Crystal, Space group, System, Theory, Result, experiment
Y₃Co₃Si₇, "Amm2, orthorhombic", -, r2SCAN, hull distance 10 meV/atom; cohesion energy 5.25 eV atom⁻¹; density of states at the Fermi level 0.43 per eV per atom; γ_bare 13.3 mJ/(mol K²); crystal density 5.16 g/cm3, -
V3CSe3, P21/m, -, r2SCAN, hull distance 157 meV/atom; cohesion energy 4.93 eV atom⁻¹; density of states at the Fermi level 0.28 per eV per atom; γ_bare 4.62 mJ/(mol K²); crystal density 5.76 g/cm3, -
CuZnF₆, "R3̄, rhombohedral", -, r2SCAN, S_vib(50 K) 12.0 J/(mol K); S_vib(100 K) 48.0 J/(mol K); S_vib(200 K) 125.6 J/(mol K); S_vib(298 K) 188.0 J/(mol K); S_vib(600 K) 315.2 J/(mol K); S_vib(1000 K) 414.4 J/(mol K), -
Mo3NiPt2, Pmma, -, "PBEsol, quasi-harmonic to first order, at constant pressure, with the electrons' part, if any", isobaric heat capacity Cp at 300 K (PBEsol) 145.8 J/(mol K), -
LaRhP, "P6₃/mmc, hexagonal", -, r2SCAN, hull distance 20 meV/atom; cohesion energy 5.63 eV atom⁻¹; density of states at the Fermi level 0.77 per eV per atom; γ_bare 5.49 mJ/(mol K²); crystal density 7.31 g/cm3, -
Zr₃Rh₅, "Cmcm, orthorhombic", -, r2SCAN, hull distance 0.0 meV/atom; cohesion energy 6.40 eV atom⁻¹; density of states at the Fermi level 0.36 per eV per atom; γ_bare 6.88 mJ/(mol K²); crystal density 9.95 g/cm3, -
HfRu₂Ge, "Fm3̄m, cubic", -, PET-OMAD-S (machine-learned potential), lowest optical phonon frequency at Γ (imaginary shown as negative) 177.0 cm⁻¹; directionally averaged linear coefficient of thermal expansion (CTE) at 300 K 7.055 10⁻⁶/K; overall Grueneisen parameter (T = 300 K) 1.793; molar heat capacity at constant pressure and 300 K 94.72 J/(mol K); standard entropy at 298.15 K 122.76 J/(mol K), -
TiMnH₄, "P4/mmm, tetragonal", -, "r2SCAN, harmonic", "entropy of lattice vibrations at 298 K at the r2SCAN level 60.6 J/(mol K); highest q = 0 phonon frequency from the analytic part of the r2SCAN dynamical matrix 1378 cm⁻¹; r2SCAN imaginary soft-mode frequency (most negative value, 0 if none) 0 cm⁻¹; lowest zone-center optical phonon frequency from r2SCAN (imaginary modes shown as negative) 186 cm⁻¹; mode-averaged phonon frequency ω_avg from the r2SCAN meta-GGA 830 cm⁻¹; phonon zero-point energy computed with the r2SCAN functional 154.3 meV/atom", -
Ca4AgO5, I4/m, -, r2SCAN, hull distance 41 meV/atom; cohesion energy 5.13 eV atom⁻¹; density of states at the Fermi level 0.42 per eV per atom; γ_bare 9.8 mJ/(mol K²); crystal density 4.28 g/cm3, -
CaAs₂O₆, "P3̄1m, trigonal", -, r2SCAN, lowest optical phonon frequency at Γ (imaginary shown as negative) 197.8 cm⁻¹; directionally averaged linear coefficient of thermal expansion (CTE) at 300 K 6.132 10⁻⁶/K; overall Grueneisen parameter (T = 300 K) 0.918; molar heat capacity at constant pressure and 300 K 154.80 J/(mol K); standard entropy at 298.15 K 134.46 J/(mol K), -
TiTa₃Fe₈, "R3m, rhombohedral", -, r2SCAN, hull distance 6 meV/atom; cohesion energy 5.60 eV atom⁻¹; density of states at the Fermi level 0.88 per eV per atom; γ_bare 24.8 mJ/(mol K²); crystal density 10.76 g/cm3; formation energy with SOC -0.115 eV atom⁻¹, -
Mn₃P, "Cmcm, orthorhombic", "-2.4% uniaxial strain along [010], other dimensions held", PBEsol+DMFT, electronic specific heat coefficient Cel/T 43.52 mJ/(mol K²), unstrained Mn3P (I-4): Sommerfeld coefficient = 104 mJ/(mol K²)